Computed values

Within an optimally tuned hybrid with spin-orbit coupling, Rb2LaNb2O7Cl [P4/mmm] is found to have a calculated band gap E_g of 4.69 eV.
A (010) slab of orthorhombic Pd8AuIn2 [Immm, #71] (film thickness 10.6 Å) was studied in r2SCAN, where its calculated band gap E_g equals 0.00 eV.
orthorhombic Y6AgAu5 [Cmmm, #65] was studied in r2SCAN, where its calculated band gap E_g equals 0.00 eV.
HfNi5 [P6/mmm] was studied in r2SCAN, where its calculated band gap E_g equals 0.00 eV.
orthorhombic CsOH (caesium hydroxide) [Cmc21, #36] was studied in r2SCAN0, where its calculated band gap E_g equals 6.62 eV.
Within LDA, tetragonal CaPt2ZnGe [P4/nmm, #129] (constrained to the CaPt2ZnSi lattice) is found to have a calculated band gap E_g of 0.00 eV.
Within r2SCANh, trigonal CdMg5S4Te2 [P3m1, #156] is found to have a calculated band gap E_g of 2.13 eV.
orthorhombic zinc silicon nitride [Pna21, #33] (at the r²SCAN equilibrium geometry) was studied in LAK, where its calculated band gap E_g equals 4.28 eV.
Within HSE06, tetragonal Ca3Ag2Ga [P4/mmm, #123] is found to have a calculated band gap E_g of 0.00 eV.
orthorhombic Y2OTe2 [Ibam, #72] was studied in HSE06, where its calculated band gap E_g equals 0.53 eV.
Within HSE06, monoclinic Cs2RaNb2O7 [C2/m, #12] is found to have a calculated band gap E_g of 3.66 eV.
Within HSE06, hexagonal CsNaS [P63/mmc, #194] is found to have a calculated band gap E_g of 3.17 eV.
Within revTPSS, tetragonal Ba5As2OSe [P4/mmm, #123] is found to have a calculated band gap E_g of 0.67 eV.
CoTaO4 [P2/c] was studied in HSE06, where its calculated band gap E_g equals 3.22 eV.
tetragonal Pd2Au2Zn [I4/mmm, #139] was studied in AM05, where its calculated band gap E_g equals 0.00 eV.
trigonal Zr3NbMg2C2 [P3m1, #156] (P3m1 configuration, 17% heteroatomic pairs) was studied in HSE03, where its calculated band gap E_g equals 0.00 eV.
tetragonal Rb2BiNbO6 [P4mm, #99] was studied in HSE06, where its calculated band gap E_g equals 0.78 eV.
orthorhombic CaBi2UO8 [Cmmm, #65] was studied in HSE06, where its calculated band gap E_g equals 0.00 eV.
tetragonal Sr2CrZrO6 [I4/m, #87] was studied in HSE06, where its calculated band gap E_g equals 1.95 eV.
Within HSE06, tetragonal GdZnAsO [P4/nmm, #129] is found to have a calculated band gap E_g of 1.78 eV.
Within HSE06, Na3LiRuO5 [P-1] is found to have a calculated band gap E_g of 1.55 eV.
tetragonal HgCoCl4 [P-42c, #112] was studied in HSE06, where its calculated band gap E_g equals 3.32 eV.
rhombohedral ScIn2AlN4 [R3m, #160] was studied in rev-vdW-DF2, where its calculated band gap E_g equals 1.59 eV.
trigonal LaGdSi2I2 [P3m1, #156] was studied in HSE06, where its calculated band gap E_g equals 0.00 eV.
orthorhombic KSnAsS5 [Pbam, #55] was studied in HSE06, where its calculated band gap E_g equals 2.61 eV. Experimentally, KSnAsS5 (Pbam) has an optical gap of 2.11 eV (at an unstated temperature, by diffuse reflectance, on a powder).
trigonal SbSBr (antimony sulfide bromide) [P3m1, #156] (constrained to the InSBr lattice) was studied in PBEsol+D3(BJ), where its calculated band gap E_g equals 1.23 eV. In experiments on unstrained SbSBr (Pnma), the band gap is 2.22 eV.
YNiCuZn [R3m] was studied in HISS, where its calculated band gap E_g equals 0.00 eV.
Within HSE12s, orthorhombic ZrRh [Pnma, #62] is found to have a calculated band gap E_g of 0.00 eV. Experiment gives ZrRh (phase not stated) a band gap of 0 eV (a metal, no gap).
Within HSE06+D3(BJ), rhombohedral ordered InSe0.75S0.25 [R3m, #160] (+1% strain along [11-20], no Poisson relaxation) is found to have a calculated band gap E_g of 1.17 eV.
monoclinic ordered Hf0.5Zr0.5Si [P21/m, #11] was studied in HSE06, where its calculated band gap E_g equals 0.00 eV.
Within r2SCAN, tetragonal Al4AsS3 [I4/mmm, #139] is found to have a calculated band gap E_g of 0.00 eV.
Within r2SCAN+rVV10, orthorhombic NbPtSe5 [Cmcm, #63] is found to have a calculated band gap E_g of 0.00 eV.